B2Al3As5 in No. 119 by r²SCAN+D3(BJ)+SOC => calculated lowest direct bandgap 0.743 eV
ZnHgO2 in C2/c by DFT (PBEsol) => average volume per atom 13 A^3/atom
MgZr2Ti in P4/mmm by PBEsol+DMFT => largest paramagnetic-state d-shell local moment at long times 0.083 μB, maximum instantaneous local moment of a d shell 1.626 μB, quasiparticle mass enhancement 1.033
NiPt2Zn4 in No. 166 by r2SCAN meta-GGA => abs. cross section per particle volume (small sphere in water, 400–700 nm) 20 μm²/μm³, abs. cross section per particle volume (small sphere in water, 700–1350 nm) 4.3 μm²/μm³
NbAuGa in No. 11 by r2SCAN meta-GGA => unscreened Drude ħω_p 4.67 eV, lowest bare plasma energy over all polarisations 3.89 eV, energy of the lowest-lying plasmon 14.96 eV, solar absorptivity of the opaque material 45 %, fraction of daylight transmitted by a 10-nm-thick film 19 %, energy width ΔE of the hyperbolic window 0.00 eV
P4/nmm CaHCl(001) on C2/c BiVO4(11-1) by r²SCAN+rVV10 => work per unit area to separate the interface into two free surfaces 0.214 J/m2, shortest interfacial contact distance 3.06 Å, interfacial dipole energy -0.0956 eV
amorphous Fe81P19 by r2SCAN meta-GGA (remark: a learned potential made the glass) => mass density 7.157 g/cc, formation energy per atom -0.096 eV/atom
Ag3Mg(AsO4)2 in P1 by r2SCAN meta-GGA => O 2p electron count per atom (filled states) 5.0, O 2p-band center vs. VBM (occupied states) -3.39 eV
V(SO4)2 in P1 by r²SCAN+U => saturation magnetisation μ_0M_s 0.083 T
AlTe in No. 139 by r²SCAN+rVV10 => net magnetic moment μ 0.0 μB/atom
BaZnAsF in No. 129 by HSE06 with spin–orbit coupling => undoped conductivity σ divided by scattering time τ at 600 K 0.00093 ×10¹⁸ per Ω m s, undoped conductivity σ divided by scattering time τ at 900 K 0.031 ×10¹⁸ per Ω m s
Ag3SeO3F3 in R3 by r2SCAN meta-GGA => K/G 6.42, vl 3.53 km/s, transverse elastic wave velocity vt 1.27 km/s, vm 1.44 km/s, Debye temperature (ΘD) 181 K, lower limit of lattice thermal conductivity 0.60 W/mK
Mg3ZnO4 in No. 123, mobile electrons by HSE06 with spin–orbit coupling => thermopower at 600 K for a doping level of 1e+18 cm⁻³ -445 μV/K, thermopower at 600 K for a doping level of 1e+19 cm⁻³ -252 μV/K, thermopower at 600 K for a doping level of 1e+20 cm⁻³ -92 μV/K
Ga5N2PSb2 in R3m by HSE06 hybrid DFT => calculated band gap 0.0 eV
Ti5Ge4 in Pnma by r2SCAN meta-GGA => compression modulus 138 GPa
Co8Zn in No. 139 by r2SCAN meta-GGA => ε1 at 633 nm -12, ε″(633 nm) 20
GaAlCr2O6 in No. 146, T = 600 K by r²SCAN+U => frequency at which the normalised accumulated lattice thermal conductivity reaches 50% 95 1/cm, frequency at which the normalised accumulated lattice thermal conductivity reaches 90% 277 1/cm
SnPt2STe4Se in Cm by HSE03 => D(E) averaged from about 0.4 eV below to about 0.4 eV above EF 0.162 states/eV per atom
AgHg2GaS4 in No. 121, Li at the Hg position, growth conditions most conducive to defect formation by r²SCAN with HSE06 band edges => formation energy for EF in the middle of the band gap 0.34 eV
TaMo2O6 in P42nm by r²SCAN+U => average net Bader charge per Ta atom 3.04 e, average net Bader charge per Mo atom 2.22 e, average net Bader charge per O atom -1.25 e
hexagonal Mn3Sn in P63/mmc, at 600 K by r2SCAN meta-GGA => frequency at which the normalised accumulated lattice thermal conductivity reaches 50% 81 1/cm, frequency at which the normalised accumulated lattice thermal conductivity reaches 90% 169 1/cm
TaNi3Zn2 in No. 123 by r2SCAN meta-GGA => electric field gradient Vzz at Ta -4.36 ×10²¹ V/m², η of the EFG at Ta 0.00, Ta NQCC (absolute value) 334 MHz, highest NQR transition frequency for Ta 71.7 MHz, electric field gradient Vzz at Zn -0.09 ×10²¹ V/m², η of the EFG at Zn 0.00
Rh4IrPt3 in No. 12 by r2SCAN meta-GGA => unscreened Drude ħω_p 6.76 eV, lowest bare plasma energy over all polarisations 6.54 eV, localized surface plasmon resonance quality factor −ε1/ε2 at 633 nm 1.1, solar absorptivity of the opaque material 17 %, fraction of daylight transmitted by a 10-nm-thick film 12 %, energy width ΔE of the hyperbolic window 0.00 eV
CrFe2Ir3 in Cmmm by r2SCAN meta-GGA => calculated band gap including spin-orbit coupling 0.00 eV
Mg4Pd3Au in R-3m by DFT (PBEsol) => enthalpy of formation -0.7 eV/atom
MgRh4CuGa2 in No. 123 by r2SCAN meta-GGA (remark: metallic, and in good metals electrons carry most of the heat) => K/G 2.13, vl 5.64 km/s, transverse elastic wave velocity vt 3.03 km/s, vm 3.38 km/s, Debye temperature (ΘD) 423 K, lower limit of lattice thermal conductivity 1.2 W/mK
C4Br6 in No. 12 by rVV10 => lowest optical phonon frequency at Γ (imaginary shown as negative) -26.13 1/cm
hexagonal La2O3 in P-3m1, vacancy of O next to interstitial H by HSE06 hybrid DFT => metastable (3+/2+) thermodynamic transition level above the valence band edge 3.38 eV, metastable (3+/2+) thermodynamic transition level below the conduction band edge 1.93 eV, metastable (−/2−) thermodynamic transition level above the valence band edge 4.77 eV, metastable (−/2−) thermodynamic transition level below the conduction band edge 0.53 eV
NH4CdPO4·H2O in No. 62 by r²SCAN+rVV10 shifted to the HSE06 gap => zero-frequency electronic refractive index 1.61, optical dielectric constant 2.60, refractive index at 589 nm 1.63, double refraction at long wavelengths 0.016, birefringence value (Δn) at λ = 589 nm 0.016, Abbe value 68
chalcopyrite CdSnP2 in I-42d by DFT (PBEsol) => calculated lowest direct bandgap 0.366 eV [lab value: band gap = 1.17 eV]
Ca3Pt2Si4 in C2/m by r2SCAN meta-GGA => average volume per atom 20 A^3/atom
PbHgTe2 in P4/mmm by WC => D(E) averaged from about 0.2 eV below to about 0.2 eV above EF 0.560 states/eV per atom